* HfFeNi4 (space group F-43m, #216): r²SCAN d_NN(Ni–Ni) 2.34 Å, nearest-neighbour bond length d(Fe–Ni) 2.77 Å, nearest-neighbour bond length d(Hf–Ni) 2.77 Å
* Ba2NF (space group Fd-3m, #227): r²SCAN abs(C_Q) for N 0.121 MHz, highest NQR transition frequency for N 0.091 MHz, EFG V_zz (F) 0.59 ×10²¹ V/m², EFG asymmetry (F) 0.00
* Au2HgSnS3Te (space group Cm, #8): r²SCAN+SOC (remark: doubtful: it includes the strain energy of another functional's geometry) E_form -0.15 eV atom⁻¹
* non-crystalline Ge0.19As0.17Se0.64: r²SCAN+rVV10 (remark: a learned potential made the glass; this method failed its lab check; its conductivities tend to be low) Allen-Feldman thermal conductivity at 100 K 0.121 W/m·K, Allen-Feldman thermal conductivity at 150 K 0.130 W/m·K, Allen-Feldman thermal conductivity at 200 K 0.134 W/m·K, Allen-Feldman thermal conductivity at 250 K 0.136 W/m·K, Allen-Feldman thermal conductivity at 400 K 0.138 W/m·K, Allen-Feldman thermal conductivity at 500 K 0.139 W/m·K
* Co3Ni3Cu2 (space group Pmn21, #31), [010], [100] shear strain component = +1.5%: EAM (force field) energy relative to the unstrained structure 0.436 meV per atom, shearing stress 0.825 GPa
* V2O5 (space group Pbam, #55): r²SCAN shear modulus μ 26.9 GPa, Young's modulus of elasticity 64.7 GPa, ν 0.20, theoretical density 3.16 g/cm^3, inverse volume compressibility 26.8 GPa, universal anisotropy 6.1 [experiment: V2O5 (Pmmn): bulk modulus = 50 GPa; V2O5 (orthorhombic, Pmmn): density = 3.35 g/cm³]
* non-crystalline Si–C (59 at.% Si and 41 at.% C, mass density 2.449 g cm⁻³): r²SCAN+rVV10 (remark: a learned potential made the glass) Young's modulus of elasticity 184.738 GPa, bond length (mean) 2.019 Å, formation energy relative to the pure elements 0.287 eV atom⁻¹, pressure (−Tr(σ)/3) -9.990 GPa
* Sr3Au3Sn (space group C2/m, #12): r²SCAN maximum ρλ over the transport axes 76.7 ×10⁻¹⁶ Ω m²
* LaSc5Ru6 (space group Immm, #71): r²SCAN optical reflectivity R at 450 nm 42 %, optical reflectivity R at 550 nm 47 %, optical reflectivity R at 633 nm 47 %, optical reflectivity R at 650 nm 47 %
* Co4B6O13 (space group I-43m), at 300 K: r²SCAN+U κ_lat without phonon-isotope scattering 38 W/m·K, isochoric heat capacity Cv 2.53 MJ/(m³ K), cubic-to-harmonic force ratio in percent at classical thermal displacements 11
* Pa2Se5 (space group C2/c, #15): r²SCAN+rVV10 nearest-neighbour bond length d(Pa–Se) 2.74 Å
* amorphous Fe69Cr21Nb10: r²SCAN (remark: a learned potential made the glass) density (d) 7.584 g/cm^3, mean coordination number (MCN) 12.72, bond length (mean) 2.659 Å, formation energy relative to the pure elements 0.246 eV atom⁻¹
* ScVO4 (space group P2/c, #13), -2.4% uniaxial strain parallel to [010]: PBEsol (remark: without LO-TO splitting) highest optical phonon frequency at Γ 849 cm-1 [experiment: unstrained ScVO4 (I41/a): highest zone-centre phonon = 826.1 cm⁻¹ (powder, Raman)]
* Ba4Ir9O27 (space group P-3m1, #164): r²SCAN V/N 15.3 Å3/atom
* Al2GeO4 (space group Ama2, #40): r²SCAN n-type DOS effective mass 1.1 m₀, conduction-band effective DOS at 300 K 2.7e+19 cm⁻³, energy offset of the second conduction band from the first 0.67 eV, valence-band hole effective mass 3.5 m₀, density of states effective mass of holes 5.5 m₀, VB effective density of states at 300 K 3.3e+20 cm⁻³
* CsNaSeO4 (space group P63): r²SCAN shifted to the HSE06 gap ordinary-ray index of refraction at a wavelength of 589 nm 1.57, n_c(589 nm) 1.56